Computed values

[HSE03] alpha-MgH2: computed band gap = 4.52 eV
[DFT-r2SCAN] U2ScRh5B2 (P4/mbm): computed band gap = 0.00 eV
[PBE+D3] ordered Ga0.25Al0.75N (I-42m): computed band gap = 3.45 eV [observed: Ga0.25Al0.75N (alloy, P63mc): band gap 5.2 eV (film, doped, 295 K, photoluminescence)]
[DFT (LDA)] Li2CaSiO4 (I-42m): computed band gap = 5.34 eV
[DFT-HSE06] NaGeSbO5 (C2/c): computed band gap = 4.16 eV
[HSEsol] AgAlGeTe4 (I-4): computed band gap = 1.08 eV
[DFT-HSE06] K2NaInBi2 (P-4m2): computed band gap = 0.00 eV
[r2SCAN0] MgSnO2 (P21/m), +1% uniaxial strain along [010]: computed band gap = 3.53 eV
[DFT-r2SCAN] Li5Sr (P6/mmm): computed band gap = 0.00 eV
[DFT-HSE06] LiCaAl3N4 (I41/a): computed band gap = 4.27 eV
[DFT-HSE06] K2TeI2Cl4 (C2/m): computed band gap = 2.45 eV
[MS2] cubic GaP: computed band gap = 1.96 eV [observed: band gap 2.27 eV (zincblende, 300 K, indirect)]
[DFT (LDA)] HfSi2CGe2 (P3m1): computed band gap = 0.00 eV
[r2SCAN+rVV10] BaB2O4 (P21/c): computed band gap = 5.90 eV [observed: BaB2O4 (β, R3c): band gap 6.24 eV (single crystal, 298 K, indirect, optical absorption edge)]
[DFT (LDA)] zinc-blende InSb, biaxially strained by +3% in the (001) plane, cell otherwise fixed: computed band gap = 0.00 eV [observed: unstrained InSb (sphalerite, F-43m): band gap 0.18 eV (at Γ)]
[DFT-HSE06] Ca2BeN2 (I4/mmm): computed band gap = 2.02 eV
[DFT-PBE] Hf3NiSi4 (Pm), +2.25% biaxial strain in the (010) plane, other dimensions held: computed band gap = 0.00 eV
[PW91] gamma-TiAl (P4/mmm): computed band gap = 0.00 eV [observed: TiAl (phase not stated): band gap 0 eV (metallic, no gap)]
[evGW0] IrTeI (P3m1): computed band gap = 1.42 eV
[DFT-r2SCAN] Sc2Rh5SiB2 (P4/mbm): computed band gap = 0.00 eV
[DFT-r2SCAN] KBaFe4As4 (Cmmm): computed band gap = 0.00 eV
[DFT-r2SCAN] Li2WO4 (Fd-3m): computed band gap = 5.27 eV [observed: Li2WO4 (R-3): optical gap 3.5 eV (indirect allowed Tauc fit, UV-Vis Kubelka-Munk Tauc plot)]
[DFT-r2SCAN] CuAs2Cl (C2/m): computed band gap = 0.67 eV
[GW (G0W0 from r2SCAN)] alpha-cristobalite AlPO4: computed band gap = 9.50 eV [observed: AlPO4 (phase not stated): optical gap 8.1 eV]